Calculated properties

| crystal | space group | measured | theory | mean atomic volume [Å3/atom] |
|---|---|---|---|---|
| F$_2$Hg$_3$S$_2$ | I2$_1$3, #199 | volume = 19.26 Å³/atom (diffraction) | r²SCAN+rVV10 | 18.9 |
| FeCo2Si2 | C2/m | - | r²SCAN | 10.6 |
| zinc-blende cadmium(II) telluride | F$\bar{4}$3m, #216 | volume = 34.01 Å³/atom (diffraction) | PET-OMAD-S+D3(BJ) (machine-learned potential) | 33.0 |
| Cd$_2$GeZn | F$\bar{4}$3m, #216 | - | BLYP | 22.2 |